Computed values

| Formula | Space group | Theory | Remark | Compression modulus [GPa] | measured |
|---|---|---|---|---|---|
| berlinite (AlPO4) | P3121 | r²SCAN | - | 33 | bulk modulus 29.3 GPa (berlinite, 298 K, adiabatic, constant electric field) |
| PtMn$_3$ | Pm$\bar{3}$n, cubic | PET-OMat-S (machine-learned potential) | not the ground state | 336 | PtMn3 (Pm-3m): bulk modulus 111 GPa |
| ordered BaSe$_{0.5}$S$_{0.5}$ | R$\bar{3}$m, rhombohedral | r²SCAN+rVV10 | - | 43 | - |
| Ti$_2$MgC | R$\bar{3}$m, rhombohedral | PET-OMAD-S (machine-learned potential) | - | 91 | - |
| Zn$_2$SiO$_4$ (zinc silicate) | Pc, monoclinic | r²SCAN | - | 90 | - |
| Al$_7$Ag$_5$ | Pmm2, orthorhombic | r²SCAN | - | 100 | - |
| Co3Al3Si | R-3m | r²SCAN | - | 173 | - |
| Mg$_4$Sr$_5$ | C2/m, monoclinic | r²SCAN | - | 16 | - |
| zircon dysprosium vanadate | - | PBE0 | - | 141 | bulk modulus 118 GPa (powder, high-pressure X-ray diffraction in boron nitride) |
| Pt$_5$P$_5$HS$_5$Cl$_2$ | Pc, monoclinic | r²SCAN | - | 35 | - |
| HgAuY$_4$ | P4/mmm, tetragonal | MACE-MPA-0 (machine-learned potential) | - | 55 | - |
| SnAl$_4$SiS$_2$ | I$\bar{4}$, tetragonal | LDA | - | 64 | - |
| AuCuBa$_4$O$_4$Cl$_2$ | C2/m, monoclinic | SevenNet-0 (machine-learned potential) | - | 47 | - |
| Mn2MoO6 | Pbcn | r²SCAN | - | 141 | - |
| MgTiIrGa | F-43m | PET-OMAD-S (machine-learned potential) | - | 150 | - |
| Al$_2$ScRhS$_6$ | R$\bar{3}$, rhombohedral | PET-OMat-S (machine-learned potential) | - | 78 | - |